Formula	Symmetry	Case	Method	Remark	Result	observed
Zr6C2N	P-31m	-	DFT-r2SCAN	-	atomic volume 17.1 A^3/atom	-
MoIrSi	Pnma, orthorhombic	193Ir Mössbauer effect	DFT-r2SCAN	-	iridium isomer shift referenced to metallic iridium 0.17 mm/s	-
zircon-type terbium vanadate	-	-	DFT-r2SCAN	4f levels left out	calculated E_g^dir 3.35 eV	-
Ti2MoNi	P4/mmm, tetragonal	-	DFT-PBEsol	-	incompressibility 175 GPa	-
La2Pt3CuAs4	P-4m2, tetragonal	-	DFT-r2SCAN	-	zz component of the La electric-field-gradient tensor in its principal axis system 2.04 ×10²¹ V/m²; La quadrupolar asymmetry parameter η_Q 0.12; magnitude of C_Q(La) 10.1 MHz; highest nuclear quadrupole resonance frequency of lanthanum 2.17 MHz; zz component of the Cu electric-field-gradient tensor in its principal axis system 0.09 ×10²¹ V/m²; Cu quadrupolar asymmetry parameter η_Q 0.00	-
C7H10N2O5	P21, monoclinic	-	r²SCAN+rVV10	-	incompressibility 24 GPa	-
Al2PuAmO6	I-42m, tetragonal	-	r²SCAN+U	-	zz component of the Al electric-field-gradient tensor in its principal axis system 0.70 ×10²¹ V/m²; Al quadrupolar asymmetry parameter η_Q 0.00; magnitude of C_Q(Al) 2.50 MHz; highest nuclear quadrupole resonance frequency of aluminum 0.749 MHz	-
Ca2TaPt4Ga3	P-4m2, tetragonal	-	DFT-r2SCAN	-	Im ε_inter at ħω = 0.5 eV 56; Im ε_inter at ħω = 0.75 eV 48; Im ε_inter at ħω = 1 eV 36; Im ε_inter at ħω = 1.25 eV 22; Im ε_inter at ħω = 1.5 eV 25; Im ε_inter at ħω = 2 eV 24	-
Sc6MgIn5	Immm	-	DFT-r2SCAN	-	average Sc Bader charge 1.29 e; average Mg Bader charge 1.10 e; average In Bader charge -1.77 e	-
VWMo6	P4/mmm, tetragonal	-	DFT-r2SCAN	-	spectral width of the hyperbolic regime 0.00 eV; average interband contribution to Im(ε) in the 800–2500 nm range 29	-
PbCd2SnS4	Pmmm	-	DFT-r2SCAN	-	density of electronic states g(E) within roughly 0.2 eV on either side of the Fermi level 0.139 states/eV per atom	-
Rb2HgPdCl6	I4/mmm	-	r²SCAN+rVV10	-	E above hull 21 meV/atom; cohesive energy E_c 2.89 eV atom⁻¹; ρ 4.12 g/cm³; formation energy with SOC -1.419 eV atom⁻¹	-
PdPtB	Pmn21	-	DFT-r2SCAN	-	formation energy -0.31 eV atom⁻¹	-
ThFe2Al10	Cmcm, orthorhombic	-	DFT-r2SCAN	-	width of the energy window where the principal components of Re ε differ in sign 0.00 eV; C* value in CIELAB colour space 1; lightness L* 83; a* value 0.00; b* (yellowness/blueness) 1; plasma energy (minimum over polarisation directions) 1.79 eV	-
HfTi2Ga	Cmcm, orthorhombic	-	DFT-r2SCAN	-	elastic stiffness C11 156 GPa; elastic stiffness C12 66.0 GPa; elastic stiffness C13 126 GPa; elastic stiffness C22 238 GPa; elastic stiffness C23 76.2 GPa; elastic stiffness C33 146 GPa	-
non-crystalline aluminum titanium hafnium oxide (Ti/(Al+Ti+Hf) = 0.29, Hf/(Al+Ti+Hf) = 0.14)	-	-	r²SCAN+rVV10	a learned potential made the glass	mass density 4.57 g/cm³	-
K3Na(NO3)2	P-3m1, trigonal	-	r²SCAN shifted to the HSE06 gap	-	index of refraction at 589 nm for light polarized perpendicular to the c-axis 1.65; RI at 589 nm (along c) 1.55	-
P-3m1 BaMg2P2(0001) on Fm-3m CeO2(111)	-	-	r²SCAN+rVV10	-	W_sep 0.90 J m⁻²; shortest nearest-neighbour distance across the interface 2.02 Å; interfacial dipole energy -0.15 eV	-
Ba2Zn2In	Immm, orthorhombic	-	DFT-r2SCAN	-	colour parameter L* 79; CIELAB a* 0.00; CIELAB yellow-blue coordinate b* 11; CIELAB chroma C* 11	-
Sc6MoO12	R-3, rhombohedral	-	DFT-r2SCAN	-	static relative permittivity 40.3	-
Mn2RhGe	F-43m	-	DFT-r2SCAN	elastically unstable	ρ 8.48 g/cm³	-
NaCaAsO4	Cmcm, orthorhombic	-	DFT-HSE06	-	calculated bandgap energy 5.53 eV	-
Rb3NaZn2F8	P-3m1, trigonal	-	r²SCAN + spin-orbit coupling	-	valence-band spin-splitting energy 0.00 meV; valence-band linear Rashba/Dresselhaus spin-splitting coefficient 0.00 eV Å; conduction-band spin splitting 0.00 meV; linear spin-splitting coefficient of the conduction band 0.00 eV Å	-
AuInS2	P42/m	+1% biaxial strain in the (001) plane	CHGNet 0.3.0 (machine-learned potential)	-	E(ε) − E(0) 0.188 meV/atom; mean biaxial stress (tension positive) 0.097 GPa	-
C4H6ClN3O5	Pca21, orthorhombic	-	r²SCAN+rVV10	-	C 2p PDOS per atom integrated over occupied states 2.4; centre of gravity of the occupied C 2p states with respect to the top of the valence band -5.63 eV; H 1s PDOS per atom integrated over occupied states 0.5; centre of gravity of the occupied H 1s states with respect to the top of the valence band -7.09 eV; O 2p PDOS per atom integrated over occupied states 4.7; centre of gravity of the occupied O 2p states with respect to the top of the valence band -3.04 eV	-
Sr3Ag4In4	Immm, orthorhombic	-	DFT-r2SCAN	-	optical dielectric constant (real part, 633 nm) -13; absorptive part ε_2 of the complex permittivity for 633 nm light 7.3	-
sodalite-type Ca4Al6WO16	I-43m, cubic	-	DFT-HSE06	-	atomic volume 15.3 A^3/atom	volume = 14.85 Å³/atom (diffraction)
ZnMnSe2	R3m, rhombohedral	-	DFT-r2SCAN	-	E above hull 14 meV/atom; cohesive energy E_c 3.32 eV atom⁻¹; ρ 4.84 g/cm³	Zn0.5Mn0.5Se (alloy, wurtzite, P63mc): density = 4.7869 g/cm³ (X-ray density, X-ray diffraction)
Cs2KPtO2	Pnnm, orthorhombic	-	r²SCAN+rVV10	-	atomic volume 25.1 A^3/atom	-
Hf6GaSi	P-6m2, hexagonal	-	PET-OMAD-S (machine-learned potential)	-	C44 55.86 GPa; Hill-averaged Poisson ratio 0.367; longitudinal wave velocity of the polycrystalline aggregate 3.550 km s⁻¹; v_t (polycrystal) 1.626 km s⁻¹; elastic Debye temperature θ_D 203.9 K	-
MgCoTeO6	P-31c, trigonal	calculated at 300 K	r²SCAN+U	-	Λ_median of heat-carrying phonons 32 nm; median group velocity of heat-carrying phonons 3.5 km s⁻¹; median relaxation time τ of the heat carriers 8.0 ps	-
HfTiC2	R-3m	-	DFT-r2SCAN	-	Im ε_inter at ħω = 0.5 eV 28; Im ε_inter at ħω = 0.75 eV 32; Im ε_inter at ħω = 1 eV 26; Im ε_inter at ħω = 1.25 eV 21; Im ε_inter at ħω = 1.5 eV 18; Im ε_inter at ħω = 2 eV 15	-